## BaCa2Hg4 (Immm)
SevenNet-l3i5 (machine-learned potential) results
ΔHf: -0.5 eV per atom

## hexagonal Na5AuP2 (P63/mmc, No. 194)
r2SCAN shifted to the HSE06 gap results
long-wavelength refractive index: 2.58
electronic dielectric constant: 6.64
index of refraction at 589 nm: 3.28
Δn (long-wavelength limit): 0.752
birefringence (λ = 589 nm): 1.646
optical absorption edge at 1 μm⁻¹ (direct transitions only): 1.74 eV

## tetragonal Sc2MgPt3 (P4/mmm, No. 123)
r²SCAN results
Drude plasma frequency: 6.72 eV
root-mean-square Fermi velocity: 8.31 ×10⁵ m/s
resistivity–mean free path product (ρλ): 9.43 ×10⁻¹⁶ Ω m²
minimum plasma frequency: 6.53 eV
largest principal plasma frequency: 7.07 eV
best-axis ρλ: 8.56 ×10⁻¹⁶ Ω m²

## orthorhombic Rb4Cd2PbSn (Amm2, No. 38)
r²SCAN results
Eg (r2SCAN, no SOC): 0.31 eV

## rhombohedral CdGaPS (R3m, No. 160)
r²SCAN results
S c-axis RMS displacement at 298 K: 0.089 Å
S RMS displacement ⊥ c at 298 K: 0.109 Å

## Ba3AlO5 (Pnma), temperature: 300
Boltzmann equation in r2SCAN results
remark: without scattering by spins
average κL at 300 K (BTE, r2SCAN): 1.70 W/m·K
lattice thermal conductivity along the least conductive direction at 300 K (BTE, r2SCAN): 1.54 W/m·K
anisotropy factor κ_lat(max)/κ_lat(min) at T = 300 K from the BTE with the r2SCAN meta-GGA: 1.22

## orthorhombic Sc7Ni2Te2 (Imm2, No. 44)
SevenNet-l3i5 (machine-learned potential) results
K0: 69 GPa

## SrCu3Ge4O12 (Im-3), +2% biaxial strain in the (001) plane
r²SCAN results
volumetric mass density: 6.390 g cm⁻³
average nearest-neighbor distance: 1.968 Å
shortest Sr nearest-neighbour distance: 2.591 Å
maximum distance from Sr to its first-shell neighbors: 2.635 Å
ε⊥ (normal to the (001) plane): -1.188 %

## hexagonal trifluorosulfonium tetrafluoroborate (P63mc, No. 186)
HSE06 results
calculated Eg (direct): 7.99 eV

## Ba3IrO7 (P4/mbm)
r²SCAN results
N(EF) including spin-orbit coupling: 0.37 per eV per atom

## monoclinic HfSn2GeO8 (Cm, No. 8)
LDA results
calculated maximum bandgap in the neighbourhood of the Fermi energy: 2.415 eV
calculated HOMO-LUMO gap: 2.415 eV

## Ba2P2S6 (P21/c)
r²SCAN results
average volume per atom: 26 A^3/atom
measured: volume = 25.44 Å³/atom (diffraction)